Computed values

Ba₂InSbO₆ (space group No. 225) / r2SCAN meta-GGA / net magnetization 0.00 Bohr magnetons per atom
La2Ni3InGe4 (space group P-4m2) / r2SCAN meta-GGA / DOS at the Fermi level 0.42 per eV per atom
ScAuZn (space group No. 187) / r2SCAN meta-GGA / Sc 3d projected DOS at the Fermi level (states/eV per Sc atom) 0.81 / Au 5d projected DOS at the Fermi level (states/eV per Au atom) 0.059 / Zn 3d projected DOS at the Fermi level (states/eV per Zn atom) 0.007
ordered In₀.₂₅Al₀.₇₅Sb₀.₂₅As₀.₇₅ (space group No. 156) / HSE06 hybrid DFT / calculated minimum vertical band gap 1.165 eV / hole effective mass m_h* harmonically averaged over directions 0.242 m0
Ba2MnInS5 (space group Cmc21) / r²SCAN+rVV10 / dE_g/dP 32.2 meV/GPa / calculated hydrostatic deformation potential of the gap (dE_g/dlnV) -1.44 eV / calculated dE_g^dir/d ln V -1.23 eV / relative change in magnetic moment per unit volumetric strain, (dM/M)/(dV/V) 0.16 / bulk modulus −V(∂P/∂V) 44.8 GPa
Ta₄Cr₉ (space group No. 166) / r2SCAN meta-GGA (remark: metallic, and in good metals electrons carry most of the heat) / B/G 2.38 / v_l 5.57 km/s / S-wave velocity V_S 2.89 km/s / v_m 3.24 km/s / Debye characteristic temperature 403 K / lower limit of lattice thermal conductivity 1.1 W/m-K
Sm₃Os (space group No. 62) / r2SCAN meta-GGA / Sm 5d projected DOS at the Fermi level (states/eV per Sm atom) 0.74 / Os 5d projected DOS at the Fermi level (states/eV per Os atom) 0.33
CaMnF₅ (space group No. 15) / HSE06 hybrid DFT / highest Mn on-site moment magnitude within atom-centered spheres 3.26 μB
CoPdZrSi₂ (space group No. 22) / r2SCAN meta-GGA / DOS within ~0.4 eV of E_F 0.582 states/eV per atom
FePd₁₂Sb₃ (space group No. 123) / r2SCAN meta-GGA / formation energy -0.31 eV atom⁻¹
MgAgAl₄ (space group No. 12), under biaxial strain of +2.4% in the (001) plane, other dimensions fixed / LDA (VWN) / DOS within ~0.2 eV of E_F 0.382 states/eV per atom
Ba₂Sb (101) surface (space group No. 139), half a layer of Ba termination above Ba and Sb / r²SCAN+rVV10 / electron work function 2.37 eV
Mg(H₂SO₄)₂(HSO₄)₂ (space group No. 14) / r²SCAN+rVV10 / E_above_hull 0.0 meV atom⁻¹ / atomisation energy per atom 4.19 eV atom⁻¹ / density ρ 2.41 g/cc
RbPuO₃ (space group No. 221) / r²SCAN+U / V/N 15.9 Å³/atom
Cs2SnGeI6 (space group R3m), 2 + 2 superlattice / HSE06@PBE (remark: doubtful: the k-mesh, or the interpolation on it, may be too coarse) / calculated bandgap 0.56 eV [lab value: Cs2SnGeI6 (alloy, R3m): band gap 1.5 eV (film, optical absorption)]
half-Heusler TiPtGe (space group F-43m) / r²SCAN shifted to the HSE06 gap / direct contribution to the absorption coefficient at 589 nm 0.00 per μm / maximum theoretical PV efficiency for a 0.5-micrometer-thick absorber (direct absorption only) 6.5 %